Calculated properties

crystal, symmetry, case, method, remark, result, expt.
F6MnTl2V, "Fm-3m, No. 225", -, r2SCAN+U shifted to the HSE06 gap, -, optical absorption coefficient for vertical transitions at a wavelength of 589 nm 0.00 per μm; ideal solar cell efficiency for a 0.5 μm thick absorber with direct absorption only 3.4 %, -
monoclinic dysprosium oxide, "C2/m, No. 12", "calcium on the dysprosium site, 4i position, fractional coordinates 0.47, 0, 0.19", r2SCAN with HSE06 band edges, 4f levels left out, acceptor ionization energy (0/-1) 1.04 eV; (0/-1) level's depth below the conduction band minimum 4.52 eV, -
LaInS3, P21/m, at 600 K, r2SCAN+rVV10, -, median mean free path of heat-carrying phonons 12 nm; median group velocity of heat-carrying phonons 2.1 km/s; median relaxation time of heat-carrying phonons 5.9 ps, -
Cu2AgZn, P4/mmm, -, PET-OMat-S (machine-learned potential), without LO-TO splitting, highest phonon wavenumber at q = 0 (without LO–TO splitting) 204 cm⁻¹, -
CaO12P3SnTi, "R3c, No. 161", -, r2SCAN+U, -, E_hull 17 meV per atom; density 3.40 g/cm^3; E_form (SOC) -2.727 eV atom⁻¹, -
As2CaCd2, "P-3m1, No. 164", -, r2SCAN meta-GGA, -, dE_g/dP 57.2 meV/GPa; calculated volume deformation potential of the band gap aV -3.15 eV; calculated logarithmic volume derivative of the minimum direct bandgap -3.15 eV; bulk modulus (K) 55.1 GPa, -
Cr3Al, Immm, -, r2SCAN meta-GGA, -, E_hull 0.0 meV per atom; cohesive energy Ec 3.65 eV atom⁻¹; density 5.71 g/cm^3, -
Ba8NiSr6, "R-3, No. 148", -, r2SCAN meta-GGA, -, minimum Ba–Ni interatomic distance 3.08 Å; closest Sr–Sr contact distance 4.36 Å; minimum Ba–Sr interatomic distance 4.42 Å, -
AlB2-type NbB2, P6/mmm, -, GGA-PBEsol, -, electronic DOS in a window of about ±0.2 eV centered on the Fermi energy 0.330 states/eV per atom; Fermi-surface average of vF 8.349 10⁵ m/s; G_VRH 217.5 GPa; Young's modulus E in the Hill approximation 526.5 GPa; elastic tensor component C11 614.6 GPa; elastic tensor component C12 130.6 GPa, Young's modulus = 650 GPa (hexagonal)
C22H18N4O6S2, P21/c, -, HSE06+D3, -, V/N 10 Å^3/atom, "volume = 9.99 Å³/atom (123 K, diffraction)"
Cs2OsBr2F4, Fmmm, -, r2SCAN+rVV10, -, EFG Vzz (Cs) 8.19 ×10²¹ V/m²; cesium electric field gradient (EFG) asymmetry parameter 0.30; Cs NQCC (absolute value) 0.680 MHz; position of the highest-frequency peak in the cesium NQR spectrum 0.144 MHz; EFG Vzz (Br) 36.4 ×10²¹ V/m²; bromine electric field gradient (EFG) asymmetry parameter 0.21, -
CsBiCuTe3, P21/m, -, r2SCAN+rVV10, -, centroid of the occupied Cu 3d PDOS (EF = 0) -2.44 eV; Te 5s orbital occupancy per atom 1.8; centroid of the occupied Te 5s PDOS (EF = 0) -10.52 eV; Te 5p orbital occupancy per atom 4.6; centroid of the occupied Te 5p PDOS (EF = 0) -1.93 eV, -
ordered Nb0.5Ta0.5Mo2, "P3m1, No. 156", -, GGA-PBEsol, -, V/N 16 Å^3/atom, -
S2Se2SnZr, "Cm, No. 8", -, r2SCAN+rVV10, doubtful: the gap is so narrow that the bands may be crossed or inverted, calculated band gap 0.1 eV, -
ordered LiI0.5Br0.5, "P3m1, No. 156", -, r2SCAN+rVV10 shifted to the HSE06 gap, -, n⊥c (λ = 589 nm) 1.78; index of refraction for c-polarized light (589 nm) 1.79, -
Ba4SrZn, "P4/mmm, No. 123", -, r2SCAN meta-GGA, -, Ba 5p orbital occupancy per atom 6.0; centroid of the occupied Ba 5p PDOS (EF = 0) -14.62 eV; Zn 3d orbital occupancy per atom 10; centroid of the occupied Zn 3d PDOS (EF = 0) -7.17 eV, -
Li2Pd, P6/mmm, "(10-10) surface, ending in Li over Pd", r2SCAN meta-GGA, -, tensile surface stress τ averaged over in-plane directions 1.3 N/m, -
Sc3Ti, Pmm2, -, r2SCAN meta-GGA, -, net spin moment 0.0 μB/atom, -
B2GaTi2, "Cmmm, No. 65", -, r2SCAN meta-GGA, -, maximum ρλ over the transport axes 25.7 ×10⁻¹⁶ Ω m², -
Ti2Ga3 in contact with BeTe(001), -, -, r2SCAN with HSE06 band edges, this method failed its lab check, electron injection barrier 1.36 eV; hole injection barrier 1.05 eV, -
Fe2KRbSe4, "C2, No. 5", -, r2SCAN+rVV10 shifted to the HSE06 gap, -, calculated offset of the absorption onset above the band gap 0.24 eV; threshold energy for direct absorption of 10 per micrometer 2.63 eV; optical absorption coefficient for vertical transitions at a wavelength of 589 nm 0.00 per μm; ideal solar cell efficiency for a 0.5 μm thick absorber with direct absorption only 15.1 %, -
ordered Zr0.5Ti0.5Fe2, "P-3m1, No. 164", -, r2SCAN meta-GGA, -, EFG Vzz (Zr) 0.21 ×10²¹ V/m²; zirconium electric field gradient (EFG) asymmetry parameter 0.00; Zr NQCC (absolute value) 0.914 MHz; position of the highest-frequency peak in the zirconium NQR spectrum 0.274 MHz; EFG Vzz (Ti) -0.57 ×10²¹ V/m²; titanium electric field gradient (EFG) asymmetry parameter 0.00, -
CaMo2O4, "Pmmn, No. 59", -, r2SCAN+U, -, mean Ca on-site force constant 122 N/m; mean Mo on-site force constant 354 N/m; mean O on-site force constant 190 N/m, -
Hg3S2F2, I213, holes, r2SCAN + SOC, -, Seebeck coefficient α for a doping density of 1e+18/cm³ at 300 K 759 μV K⁻¹; Seebeck coefficient α for a doping density of 1e+19/cm³ at 300 K 561 μV K⁻¹; Seebeck coefficient α for a doping density of 1e+20/cm³ at 300 K 362 μV K⁻¹; Seebeck coefficient α for a doping density of 1e+21/cm³ at 300 K 164 μV K⁻¹, -
amorphous Si0.9Ti0.1O1.13N0.58, -, -, HSE06 hybrid DFT, a learned potential made the glass, calculated Eg including tail states 2.70 eV, -
ScSbO4, Cmmm, at 600 K, r2SCAN meta-GGA, -, κ-weighted median phonon group velocity for transport along the most conductive direction 3.8 km/s; median phonon scattering time for heat-carrying modes in the direction of best heat conduction 3.9 ps, -
Sc3SbTe2, R-3m, -, r2SCAN+rVV10, -, net spin moment 0.0 μB/atom, -
C6H4Br2, "P2_1/c, No. 14", -, HSE06 hybrid DFT, -, calculated smallest direct gap 4.93 eV; calculated Eg (with SOC) 4.76 eV, -
Zr(CO3)(OH)2, "P2_1, No. 4", -, r2SCAN meta-GGA, -, shear modulus 46 GPa; elastic modulus (E) 118 GPa, -
FeI12Pt5, "I-4m2, No. 119", -, r2SCAN+rVV10, -, shear modulus 8 GPa; elastic modulus (E) 21 GPa, -
CrGaB2O6, R-3, -, GGA-PBEsol, -, lowest Γ-point phonon frequency excluding acoustic modes (imaginary reported as negative) 237.6 cm⁻¹, -
plutonium trichloride, "R-3, No. 148", -, r2SCAN+rVV10, -, E_hull 104 meV per atom; cohesive energy Ec 4.32 eV atom⁻¹; density 4.54 g/cm^3; E_form (SOC) -2.385 eV atom⁻¹, "PuCl3 (P63/m): formation enthalpy = -229.8 kcal/mol (298 K); PuCl3 (hexagonal, P63/m): density = 5.71 g/cm³ (298 K)"